Simulation summary

1. SrFe2O4 (space group I-4): a learned potential, on a structure that the potential relaxed and DFT didn't volume after relaxation with a machine-learning interatomic potential instead of DFT 15.51 Å³/atom, energy of formation ΔEf from a machine-learned interatomic potential at the geometry optimized with that potential rather than DFT -2.098 eV atom⁻¹, MLP-predicted formation energy with respect to competing phases for a structure relaxed by the MLP only, without DFT 110 meV per atom; vs experiment: SrFe2O4 (P21/c): volume 14.32 Å³/atom (diffraction)
2. CaIn6Sn2 (space group Fmmm, No. 69): r2SCAN, for the best-conducting or the mean polarisation lowest plasmon energy ħω_p (highest-conductivity or averaged polarization) 11.96 eV
3. D022 tantalum trialuminide: r²SCAN (remark: without LO-TO splitting) highest-frequency Γ mode without LO–TO splitting 369 cm-1
4. UNi2H6 (space group P6/mmm): r²SCAN magnetization M 0.0 μB/atom